Computed values

Cu3Se2 (P-421m) by r2SCAN meta-GGA -> heat of formation -0.19 eV atom⁻¹ [measured: formation enthalpy -96.8 kJ/mol (298 K)]
CeFe2H6 (P6/mmm, no. 191) by r2SCAN meta-GGA -> heat of formation -0.31 eV atom⁻¹
TiCoNiAl3 (I4/mmm, no. 139) by DFT-LDA (remark: doubtful: it includes the strain energy of another functional's geometry) -> heat of formation -0.58 eV atom⁻¹
VRuB2 (Pmc21, no. 26) by r2SCAN meta-GGA -> heat of formation -0.53 eV atom⁻¹
Na5InCl8 (Cmmm, no. 65) by r2SCAN+rVV10 -> heat of formation -1.95 eV atom⁻¹
Nb2CrPt9 (P63/mmc, no. 194) by GGA-PBE -> heat of formation -0.50 eV atom⁻¹
BaCo2V2O8 (R-3) by r2SCAN+U -> heat of formation -2.32 eV atom⁻¹
GaBAs2 (R3m, no. 160) by PET-OMat-S (machine-learned potential) -> heat of formation 0.03 eV atom⁻¹
Ti3B2N2 (R-3m, no. 166) by r2SCAN meta-GGA -> heat of formation -1.57 eV atom⁻¹
Ba4La4Cu4O9(BO3)3 (Pmm2) by r2SCAN meta-GGA -> heat of formation -2.64 eV atom⁻¹
Pt4Au3 (R3, no. 146) by PET-OMAD-S (machine-learned potential) -> heat of formation 0.06 eV atom⁻¹
Sr3Ru2S7 (I4/mmm, no. 139) by GGA-PBEsol -> heat of formation -1.05 eV atom⁻¹
C20H36Cl2CuN12O8 (P-1, no. 2) by r2SCAN+rVV10 -> heat of formation -0.15 eV atom⁻¹
ordered CoAs0.5P0.5 (P21/m, no. 11) by r2SCAN meta-GGA -> heat of formation -0.34 eV atom⁻¹
Mg2MnSnO6 (P63/mcm, no. 193) by r2SCAN+U+rVV10 -> heat of formation -2.20 eV atom⁻¹
arsenic monofluoride (P21, no. 4) by r2SCAN+rVV10 -> heat of formation -1.49 eV atom⁻¹
K2NdAcTe4 (P2/m) by r2SCAN+rVV10 -> heat of formation -1.71 eV atom⁻¹
NaCd2Cl5 (Cmcm, no. 63) by r2SCAN+rVV10 -> heat of formation -1.55 eV atom⁻¹
ordered AlP0.125As0.625Sb0.25 (R3m, no. 160) by r2SCAN meta-GGA -> heat of formation -0.51 eV atom⁻¹
Co15O28 (P-1) by r2SCAN+U -> heat of formation -0.89 eV atom⁻¹
rubidium hexafluorotantalate (Fm-3m, no. 225) by TM -> heat of formation -3.23 eV atom⁻¹
C15 CaAl2 by PBE+D3 -> heat of formation -0.35 eV atom⁻¹ [measured: formation enthalpy -100 kJ/mol, or -0.346 eV/atom]
CsLiBa2I6 (R3) by r2SCAN+rVV10 -> heat of formation -1.79 eV atom⁻¹
Sc5Ga3 (P63/mcm, no. 193) by r2SCAN meta-GGA -> heat of formation -0.61 eV atom⁻¹ [measured: formation enthalpy -475.2 kJ/mol (powder, 298 K, direct synthesis calorimetry)]
Hf2SnO6 (P-31m, no. 162) by SevenNet-l3i5 (machine-learned potential) -> heat of formation -2.78 eV atom⁻¹
ThTeSe2 (Cmcm, no. 63) by vdW-DF-cx -> heat of formation -1.23 eV atom⁻¹
PdPt4 (I4/m) by r2SCAN meta-GGA -> heat of formation -0.02 eV atom⁻¹
C14 Laves phase ScTc2 (P63/mmc, no. 194) by r2SCAN meta-GGA -> heat of formation -0.33 eV atom⁻¹
NbWNi2Rh2 (Imm2) by r2SCAN+rVV10 (remark: doubtful: it includes the strain energy of another functional's geometry) -> heat of formation -0.06 eV atom⁻¹
kesterite Cu2ZnSnSe4 (I-4) by GAM -> heat of formation -0.29 eV atom⁻¹ [measured: formation enthalpy -392 kJ/mol (calorimetry of direct synthesis from the elements)]
ZnCr2O4 (Fd-3m) by BEEF-vdW -> heat of formation -1.93 eV atom⁻¹ [measured: formation enthalpy -1554 kJ/mol, or -2.3008 eV/atom (298 K)]
NbTa2Mo3 (Cmm2, no. 35) by SOGGA -> heat of formation -0.04 eV atom⁻¹